Crystal	Space group	Case	Functional	Result	measured
MgZnO2	I41/amd	on the lattice of CdZnO2	DFT-LDA	calculated smallest valence-to-conduction band gap at the same k-point 1.742 eV	MgZnO2 (alloy, P63mc): band gap = 4.5 eV (film)
Li₂InGaSe₄	I4̄2m	-	DD-RSH-CAM	calculated smallest valence-to-conduction band gap at the same k-point 2.003 eV	-
MgCdZnO₃	R3m	-	HSEsol	calculated smallest valence-to-conduction band gap at the same k-point 2.002 eV; hole effective mass (harmonic mean over directions) 0.988 mₑ; G_VRH 32.87 GPa; modulus of elasticity (Hill average) 90.87 GPa; stiffness matrix element C11 174.1 GPa; stiffness matrix element C12 101.0 GPa	-
Mg2STe	P3m1	-3% uniaxial strain along [0001]	HSE	calculated smallest valence-to-conduction band gap at the same k-point 2.547 eV; strain energy 4.114 meV per atom; uniaxial normal stress (compression negative) -1.510 GPa	-